DFT results

compound  symmetry  system  theory  remark  result  lab value
B2PSb  R3m, no. 160  +2% strain along [11-20], no Poisson relaxation  r2SCAN  -  theoretical E_gap 0.29 eV  -
ThTl3(111) surface  Pm-3m, no. 221  -  r2SCAN  -  surface energy γ 0.71 J/m2  -
CuHg2InS4  Pmn2_1, no. 31  at T = 300 K  r2SCAN  -  cutoff frequency for 50% of the phonon heat transport 25 cm^-1; cutoff frequency for 90% of the phonon heat transport 95 cm^-1  -
Fe3Pt4Ga  Pmmm, no. 47  -  r2SCAN  metallic, and in good metals electrons carry most of the heat  ratio of bulk to shear moduli (K/G) 2.85; longitudinal wave velocity 4.53 km s⁻¹; shear-wave speed cs 2.22 km s⁻¹; average acoustic velocity 2.49 km s⁻¹; Debye temp. 306 K; minimum lattice contribution to the thermal conductivity 0.85 W m-1 K-1  -
Sc2Ti2O7  C2/m, no. 12  -  GW (G₀W₀@r2SCAN)  -  theoretical E_gap 6.05 eV  -
Nb2Mo8Ga  C2/m, no. 12  -  r2SCAN  -  N_4d(EF) of Nb in states/(eV·Nb atom) 0.54; N_4d(EF) of Mo in states/(eV·Mo atom) 0.60; N_4s(EF) of Ga in states/(eV·Ga atom) 0.022; N_4p(EF) of Ga in states/(eV·Ga atom) 0.27  -
LaGaTe2  P21/m  Te vacancy, site 2e at 0.72 0.25 0.93  HSE06  further charges may be stable  (-2/-3) level relative to the valence band maximum 1.25 eV; (-2/-3) level's depth below the conduction band minimum 0.28 eV  -
MgIn2  I4/mmm, no. 139  -  PBEsol  -  lattice constant a 3.294 Å; lattice constant c 13.02 Å; volumetric mass density 5.972 g/cm³; average nearest-neighbor distance 3.148 Å; minimum distance from In to its nearest neighbors 3.148 Å; longest center-to-vertex distance in the In coordination polyhedron 3.294 Å  -
TiN on AlN(000-1)  -  -  r2SCAN  -  interfacial energy per unit area (γ_int) 1.28 J/m2  -
FrCr5Se8  C2/m, no. 12  -  r2SCAN  -  μ_0M_s 0.55 T  -
Be(10-10) on ZnP2(001)  -  -  r2SCAN+rVV10  this method failed a lab check: work of separation  work per unit area to separate the interface into two free surfaces 1.28 J/m2  -
Ho4Rh7Ge6  Im-3m, no. 229  -  r2SCAN  -  shear modulus G 86.4 GPa; modulus of elasticity 217 GPa; transverse contraction ratio 0.26; volumetric mass density 10.5 g/cm³; hydrostatic bulk modulus 150 GPa; universal anisotropy 0.08  -
CuCN  R3m, no. 160  same cell size and shape as AgCN  HSE06+D3  -  minimum optical phonon frequency ω_min at the Γ point (imaginary modes negative) 207.4 cm^-1  -
Al2TeS2(114) surface  I4_1md, no. 109  -  r2SCAN  may be polar  surface energy γ 0.70 J/m2  -
Cu2CdO4  I4_1/a, no. 88  -  the Bethe-Salpeter equation for an X-ray absorption spectrum (on r2SCAN's bands)  -  BSE-calculated cross-section σ at the first peak of the oxygen K-edge NEXAFS spectrum 2.90 Mb  -
ThBe13  Fm-3c  -  r2SCAN  -  average volume per atom 9.9 Å3/atom  volume 10.03 Å³/atom (diffraction)
Mn3WO6  R-3  (01-12) surface  r2SCAN+U  -  valence band maximum below the vacuum level 4.67 eV  -
TiCoNi2  P4/mmm, no. 123  (001)-plane biaxial strain: +2%, cell clamped out of plane  PBEsol  -  near-Fermi-level density of states (DOS, window half-width ≈ 0.2 eV) 0.833 states/eV per atom; average Fermi velocity 1.929 10⁵ m/s; spin polarization around the Fermi energy -63.39 %; max. atomic spin moment ms 0.613 μ_B; magnetocrystalline anisotropy K per atom (K > 0 for an easy axis) -0.010 meV per atom; magnetocrystalline anisotropy energy density (positive for an easy axis) -0.136 MJ/m³  -
Tl4SeS2  Cmcm, no. 63  -  r2SCAN+rVV10  -  formation energy -0.36 eV per atom  -
LaMg4Pd  Pmma, no. 51  -  r2SCAN  -  real permittivity ε′ at 633 nm -12; Im(ε) at 633 nm 17  -
Y2HfCo  Pnma, no. 62  -  r2SCAN  -  n(Y 4d) per atom summed over filled states 2.2; EF-referenced center of mass of the occupied Y 4d partial DOS -1.52 eV; n(Hf 5d) per atom summed over filled states 2.9; EF-referenced center of mass of the occupied Hf 5d partial DOS -1.62 eV; n(Co 3d) per atom summed over filled states 7.9; EF-referenced center of mass of the occupied Co 3d partial DOS -1.80 eV  -
LaAlO3 glass  -  Zr(Al) defect, mean across sites  HSE06  this method missed its lab check; a learned potential made the glass; only 1 of 6 sites gave a value  ε_vert(0→-1) − E_VBM 5.85 eV; Ec − E_vert(0→-1) -0.48 eV  -
Ti2AlSn  I-4m2, no. 119  -  r2SCAN  -  D(EF) 0.61 per eV per atom  -
Sr2ScGaS5  Cmc2_1, no. 36  V(Ga) defect  r2SCAN with HSE06 band edges  -  (-2/-3) level relative to the valence band maximum 1.94 eV; (-2/-3) level's depth below the conduction band minimum 0.99 eV  -